Calculated properties

| crystal | symmetry | case | observed | theory | remark | top zone-centre optical mode [cm-1] |
|---|---|---|---|---|---|---|
| Ti2Ru3Bi2 | R3m | - | - | r²SCAN | without LO-TO splitting | 251 |
| Sr2ZnBiSb | Cmc21, No. 36 | - | - | r²SCAN+rVV10 | without LO-TO splitting | 166 |
| Ba2PtH4 | I4/mmm, No. 139 | - | - | PBEsol | without LO-TO splitting | 1968 |
| HfTiCo2Ge4 | P4mm, No. 99 | - | - | HSE06 | without LO-TO splitting | 329 |
| MnGa | P213, No. 198 | under 15 GPa pressure | - | HSEsol | without LO-TO splitting | 300 |
| Er2Zn(SO4)2(TeO3)2 | P-1 | - | - | r²SCAN | without LO-TO splitting | 1164 |
| C28H16N2 | C2/c, No. 15 | under 3 GPa pressure | - | r²SCAN+D3(BJ) | without LO-TO splitting | 3263 |
| Cs2SCl4IBr | I4mm, No. 107 | - | - | HSE06 | without LO-TO splitting | 334 |
| MnGe | P213 | - | - | r²SCAN | without LO-TO splitting | 272 |
| Be2Ga2O5 | Ima2 | - | - | r²SCAN | without LO-TO splitting | 874 |
| weberite-type La3TaO7 | Cmcm | - | - | r²SCANh | without LO-TO splitting | 855 |
| hexagonal cerium orthophosphate | - | - | CePO4 (monoclinic (monazite type), P21/c): highest zone-centre phonon 1091 cm⁻¹ (powder, infrared spectroscopy) | r²SCAN+U | without LO-TO splitting | 1090 |
| Mg6PtGa2 | P-62m, No. 189 | - | - | PBEsol | without LO-TO splitting | 284 |
| Ca3VO4 | P2/c, No. 13 | - | - | PBEsol | without LO-TO splitting | 496 |
| AuInS2 | R-3m, No. 166 | - | - | r²SCAN | without LO-TO splitting | 419 |
| VSbO4 | Pnna | - | - | r²SCAN | has imaginary modes; without LO-TO splitting | 951 |
| neodymium orthoborate | Pnma, No. 62 | - | - | r²SCAN | without LO-TO splitting | 1401 |
| MgHfSe3 | Cmc21 | - | - | r²SCAN+rVV10 | has imaginary modes; without LO-TO splitting | 285 |
| Co3CrSe4 | P-43m | - | - | r²SCAN+U | without LO-TO splitting | 291 |
| Eu2PdCuP2 | P-6m2, No. 187 | in the unit cell of Ca2PdCuP2 | - | MACE-MPA-0 (machine-learned potential) | without LO-TO splitting | 318 |
| Ge3Si | P21/m, No. 11 | - | - | PBEsol | without LO-TO splitting | 463 |
| TiTaO4 | Cmmm, No. 65 | - | - | PBEsol+U | without LO-TO splitting | 793 |
| MgZn7O8 | P3m1, No. 156 | ε_biax = +3% in the (0001) plane, all other strains zero | - | PBEsol | without LO-TO splitting | 496 |
| lead hafnate | R3m, No. 160 | - | - | PBEsol | without LO-TO splitting | 579 |
| C2H6N10O2 | P-1, No. 2 | - | - | r²SCAN+D3(BJ) | without LO-TO splitting | 3007 |
| NiCu3 | Pmmm, No. 47 | - | - | r²SCAN | without LO-TO splitting | 275 |
| NiAs-type magnesium selenide | - | - | - | r²SCAN | without LO-TO splitting | 374 |
| CaPt4In2Sn | R-3m, No. 166 | - | - | r²SCAN | doubtful: it relaxed to a cell whose proportions differ from the given one's by over 8%; without LO-TO splitting | 210 |
| Ra2ZnTeO6 | Fm-3m, No. 225 | - | - | PBEsol | without LO-TO splitting | 644 |
| WCoGe | Pnma | - | - | PET-OMat-S (machine-learned potential) | without LO-TO splitting | 313 |
| hexagonal YGaO3 | P63cm, No. 185 | - | - | r²SCAN | without LO-TO splitting | 721 |
| rock-salt barium selenide | - | - | highest zone-centre phonon 100 cm⁻¹ (infrared reflection TO mode) | r²SCANh | without LO-TO splitting | 108 |